DFT results

Crystal & Symmetry & System & Theory & Remark & top zone-centre optical mode [cm⁻¹] & experiment \\
\hline
HfReIr2Co2Al2 & P-4m2 & - & MACE-MPA-0 (machine-learned potential) & without LO-TO splitting & 299 & - \\
hexagonal intermetallic MnAl$_2$Sn & No. 194 & - & MACE-MPA-0 (machine-learned potential) & without LO-TO splitting & 317 & - \\
orthorhombic SiS$_2$ & No. 58 & - & GGA-PBEsol & without LO-TO splitting & 510 & SiS2 (bulk chain structure of edge-sharing tetrahedra, Ibam): highest zone-centre phonon = 630 cm⁻¹ (Raman) \\
orthorhombic BaCu$_2$ZrSe$_4$ (barium copper zirconium selenide) & No. 23 & - & r2SCAN+rVV10 & has imaginary modes; without LO-TO splitting & 278 & - \\
tetragonal intermetallic Ta$_2$CrIr & No. 123 & - & BLYP & without LO-TO splitting & 251 & - \\
rock-salt KCl & No. 225 & - & r2SCAN+rVV10 & without LO-TO splitting & 155 & highest zone-centre phonon = 145.4 cm⁻¹ \\
rhombohedral intermetallic PdAu$_2$Sn$_4$ & No. 166 & uniaxial [0001] strain of +2% & GGA-PBEsol & without LO-TO splitting & 170 & - \\
tetragonal intermetallic Mg$_3$ZrIr$_4$ & No. 123 & - & GGA-PBEsol & without LO-TO splitting & 354 & - \\
tetragonal Cs$_2$K$_3$AuO$_2$Te & No. 115 & - & GGA-PBEsol & without LO-TO splitting & 579 & - \\
orthorhombic Ba$_6$Bi$_2$Te$_3$O$_{18}$ & No. 71 & - & r2SCAN meta-GGA & has imaginary modes; without LO-TO splitting & 716 & - \\
triclinic BaSrSi$_4$O$_4$N$_4$ & No. 1 & - & r2SCAN meta-GGA & without LO-TO splitting & 1025 & - \\
chalcopyrite ZnSnSb$_2$ & - & - & r2SCAN+rVV10 & without LO-TO splitting & 205 & - \\
TaNb2V2Mo & Cmmm & - & GGA-PBEsol & without LO-TO splitting & 222 & - \\
tetragonal Ga$_4$AlSb$_4$As & No. 119 & - & GGA-PBEsol & without LO-TO splitting & 335 & - \\
monoclinic Lu$_2$ZrTaN$_4$ (lutetium zirconium tantalum nitride) & No. 10 & - & SevenNet-0 (machine-learned potential) & without LO-TO splitting & 530 & - \\
U2Cu4P5 & I4/mmm & - & PET-OMat-S (machine-learned potential) & without LO-TO splitting & 350 & - \\
tetragonal intermetallic ZrIr$_2$Ga & No. 139 & - & r2SCAN meta-GGA & without LO-TO splitting & 236 & - \\
InHf2(PO4)3 & R-3c & - & r2SCAN meta-GGA & without LO-TO splitting & 1222 & - \\
trigonal CsMgIrCl$_6$ (cesium magnesium iridium chloride) & No. 149 & - & r2SCAN meta-GGA & without LO-TO splitting & 325 & - \\
orthorhombic intermetallic MnCo$_2$Pb$_3$ & No. 65 & - & GGA-PBEsol & without LO-TO splitting & 222 & - \\
monoclinic Ba$_3$Pd$_2$P$_4$ (barium palladium phosphide) & No. 12 & - & r2SCAN meta-GGA & without LO-TO splitting & 357 & - \\